When a (110)-oriented surface of FeGa4Rh5 in P4/mmm (t_film = 6.3 Å) is calculated with HSEsol, the average DOS within approximately ±0.2 eV of the Fermi level is 0.329 states/eV per atom, the spin polarisation of the electronic states near the Fermi level is -32.27 % and the maximum atom-resolved spin moment is 3.717 Bohr magnetons.

We ran r2SCAN with independent particles and HSE06's gap, at long wavelengths on LuAM in P21/c (gap: HSE06, wavelength: 589, thickness: 500) and found that its static refractive index in the independent-particle approximation is 1.837 and its long-wavelength birefringence in the independent-particle approximation is 0.021.

When VO(AsO4) in P21/c is calculated with derived from HSE06, and from the study of self-trapping (r2SCAN+rVV10, with the carrier's self-interaction removed), with any spin-orbit correction, the computed energy gap, corrected for any spin-orbit coupling, minus the depth of the self-trapped electron state below the CBM is 2.54 eV.

We ran r2SCAN+rVV10 on amorphous 71SiO2–19.4K2O–9.7Na2O (mol%) (remark: a learned potential made the glass; this method failed its lab check; its conductivities tend to be low) and found that its harmonic (Allen-Feldman) thermal conductivity at 100 K is 0.361 W m-1 K-1, its harmonic (Allen-Feldman) thermal conductivity at 150 K is 0.458 W m-1 K-1, its harmonic (Allen-Feldman) thermal conductivity at 200 K is 0.521 W m-1 K-1, its harmonic (Allen-Feldman) thermal conductivity at 250 K is 0.565 W m-1 K-1, its harmonic (Allen-Feldman) thermal conductivity at 400 K is 0.646 W m-1 K-1 and its harmonic (Allen-Feldman) thermal conductivity at 500 K is 0.676 W m-1 K-1.

We ran r2SCAN+U on NiO10P2Ti2 in P21/c (remark: without LO-TO splitting) and found that its top zone-centre optical mode is 1146 cm⁻¹.

We ran r²SCAN on BaH6N3Rb in C2/c and found that its bulk modulus divided by modulus of rigidity is 1.99, its longitudinal speed of sound is 3.16 km s⁻¹, its transverse sound velocity is 1.73 km s⁻¹, its mean sound speed is 1.93 km s⁻¹, its Debye temperature (ΘD) is 240 K and its minimal lattice thermal conductivity (k_min) is 0.64 W m-1 K-1.

When BaBiF7 in Pa-3 is calculated with r²SCAN, the volume is 14.1 Å^3/atom.

In experiments on Nb (Im-3m) at ambient pressure, the volume is 18.56 Å³/atom (diffraction). When Nb in Fddd (at 9 GPa) is calculated with HISS, the volume is 17.4 Å^3/atom.

We ran PET-OMat-S (machine-learned potential) on Ge5Nb2SiTa in C2 (biaxial ε∥ = +1.2%, (001) plane) and found that its volume is 16.5 Å^3/atom.

When Fe7Mn6 in R-3m is calculated with r²SCAN, the formation energy is 0.04 eV/atom.

We ran r2SCAN+rVV10 with HSE06 band edges on an As-site vacancy (V_As) in AsGa4Sb3 in P-43m (remark: further charges may be stable) and found that its zero-phonon line for hole capture in charge state 0 is 0.29 eV, its reorganization energy for hole capture by the q = 0 defect is 0.46 eV, its avg. phonon energy (h⁺ capture at q = 0) is 8 meV, its Huang–Rhys factor (lower bound) for hole capture in the 0 charge state is 56.6 and its classical activation energy for non-radiative capture of a hole by the defect with charge 0 is 0.02 eV.

When Ga2S3 in Cm is calculated with r2SCAN+rVV10, the electron m* (∥ b) is 0.23 m0, the conduction-band effective mass at 8° from the normal to the (001) plane is 0.50 m0 and the me* at 8° from a is 0.65 m0.

When GeO6Si2 in C2/c (temperature: 300 K) is calculated with r²SCAN, the median group velocity vg of the heat carriers is 3.0 km s⁻¹.

When CuMgO6Si2 in C2/c is calculated with r2SCAN+U, the avg. Bader vol. (Cu) is 8.8 Å3, the avg. Bader vol. (Mg) is 4.9 Å3, the avg. Bader vol. (Si) is 2.8 Å3 and the avg. Bader vol. (O) is 13.9 Å3.

We ran r²SCAN on AuPd3Sn4Y2 in P-4m2 (remark: metallic, and in good metals electrons carry most of the heat) and found that its longitudinal speed of sound is 3.77 km s⁻¹, its transverse sound velocity is 1.46 km s⁻¹, its mean sound speed is 1.65 km s⁻¹, its Debye temperature (ΘD) is 176 K and its minimal lattice thermal conductivity (k_min) is 0.47 W m-1 K-1.

When hafnon (hafnium silicate) (+1.5% strain along [001], no Poisson relaxation) is calculated with GGA-PBEsol, the lowest zone-center optical phonon frequency (negative if imaginary) is 144.9 cm⁻¹.